compound; symmetry; method; average volume per atom [Å^3/atom]; experiment
RbSnF3; R3c; r2SCAN; 21.4; RbSnF3 (P21/c): volume 20.64 Å³/atom (296 K, diffraction)
CaSn; Cmcm; BLYP; 32.2; -